formula; symmetry; case; method; remark; result; experiment
Mg2CdHgZn2Te6; No. 3; biaxial ε∥ = +1.2%, (001) plane; DFT-r2SCAN; -; volume per atom 30 Å³/atom; -
amorphous Hf82W18 oxide; -; -; r2SCAN with HSE06's shift; a learned potential made the glass; "theoretical Tauc optical gap 4.278 eV; RI at 633 nm 2.054"; -
P-3m1 ZrTe2(0001) on P-3m1 La2O3(0001); -; -; r2SCAN+rVV10 with HSE06 band edges; this method failed a lab check: a barrier's change between two metals on one substrate; "Schottky barrier height for electrons 3.86 eV; Schottky barrier height for holes 1.41 eV"; -
Fm-3m BaF2(110) on Fm-3m Cs2GeF6(110); -; -; r2SCAN+rVV10 with HSE06 band edges; -; "valence-band offset (BaF2 minus Cs2GeF6) 0.943 eV; conduction-band offset (BaF2 minus Cs2GeF6) 0.985 eV"; -
Sm-type Y; No. 166; -; DFT-r2SCAN; -; bulk modulus K 41 GPa; Y (hcp, P63/mmc): bulk modulus = 41 GPa
caoxite (CaC2O4·3H2O); -; -; r2SCAN+rVV10 and r2SCAN; -; "Fröhlich coupling constant α for electrons 9.99; Fröhlich polaron coupling constant for holes 14.7; average longitudinal optical (LO) phonon energy 64 meV"; -
PbNiO(BO3); No. 62; -; r2SCAN+U; -; "D_calc 6.91 g cm⁻³; energy above the lowest-energy combination of other phases 26 meV per atom"; -
Al2O3 (001); No. 14; thickness t = 10.1 Å; DFT-r2SCAN; -; surface EA 4.6 eV; Al2O3 (amorphous): surface electron affinity = 3 eV
Na4MnPu3S8; No. 166; -; DFT-r2SCAN; -; "nearest-neighbour Mn–S distance 2.68 Å; nearest-neighbour Pu–S distance 2.76 Å; nearest-neighbour Na–S distance 2.89 Å"; -
C6H3N5O6; No. 29; -; r2SCAN+rVV10; -; "energy above hull (E_hull) 751 meV per atom; cohesive energy per atom 4.71 eV/atom; D_calc 1.89 g cm⁻³"; -
lacunar spinel GaV4S8; No. 216; -; SCAN; -; lattice constant a 9.682 Å; a = 9.661 Å (diffraction)
Li13Zn4N7; No. 160; elements: metals; DFT-r2SCAN; -; minimum swap energy ΔE_swap over pairs of unlike atoms 0.21 eV; -
Ti2IrIn; No. 123; -; DFT-r2SCAN; -; "shear modulus μ 83.6 GPa; modulus of elasticity in tension 210 GPa; Poisson's ratio (μ) 0.25; D_calc 9.78 g cm⁻³; bulk modulus 140 GPa; universal anisotropy factor AU 0.22"; -
ordered Mg0.25Zn0.75Se; No. 215; Zn-on-Mg antisite defect, at the chemical potential limit most favorable to the defect; r2SCAN with HSE06 band edges; -; "formation energy in the +2 charge state with the Fermi level at the valence band maximum 0.70 eV; formation energy in the 0 charge state with the Fermi level at the valence band maximum -0.07 eV"; -
Sm10S19; No. 86; -; r2SCAN shifted to the HSE06 gap; -; "no(589 nm) 3.23; refractive index for 589 nm light polarised parallel to the c-axis 2.85"; -
MgZn2S3; No. 36; -; DFT-HSE06; -; magnetic moment 0.0 μB per atom; -
NaBa3PdO6; No. 167; -; DFT-r2SCAN; -; "nearest-neighbour Pd–O distance 2.02 Å; nearest-neighbour Na–O distance 2.42 Å; nearest-neighbour Ba–O distance 2.69 Å"; -
ordered CuIn0.75Al0.25Se2; No. 1; electrons; HSE06+SOC; -; "largest ratio of power factor to scattering time at 300 K 1.3 ×10¹⁰ W/(m K² s); largest ratio of power factor to scattering time at 600 K 3.4 ×10¹⁰ W/(m K² s); largest ratio of power factor to scattering time at 900 K 6.2 ×10¹⁰ W/(m K² s)"; -
NaTiVS4; No. 8; -; DFT-r2SCAN; -; E(VB) − E(VB−1) in the spin channel of the valence-band maximum 0.03 eV; -
HfO2; No. 29; Lu at the Hf position; DFT-r2SCAN; the host may rearrange around Lu_Hf(+1); transition level ε(+/0) measured from the VBM -0.11 eV; -
HoCrO4; No. 98; -; r2SCAN+U; -; electron effective mass m* 4.10 m0; -
CrCoCuIn; P4/nmm; -; DFT-r2SCAN; -; "electronic density of states near the Fermi level (within about 0.2 eV) 0.593 states/eV per atom; spin polarization P close to the Fermi level 41.57 %; max. atomic spin moment ms 3.055 μ_B"; -
Rb2Hg2PdCl8; No. 12; -; r2SCAN+SOC; The holes are so heavy that they may hop rather than move in bands, which the calculation assumes; "σ/τ in the direction of maximum conductivity at zero doping and T = 900 K 0.00028 ×10¹⁸ per Ω m s; σ2/τ (undoped, 900 K) 1e-05 ×10¹⁸ per Ω m s; smallest principal value of intrinsic σ/τ at 900 K 7.2e-06 ×10¹⁸ per Ω m s"; -
Pm-3m FeCo(110) on R3m BaTiO3(11-20); -; -; r2SCAN+rVV10; this method failed a lab check: work of separation; ideal work of separation (W_sep) 1.57 J/m²; -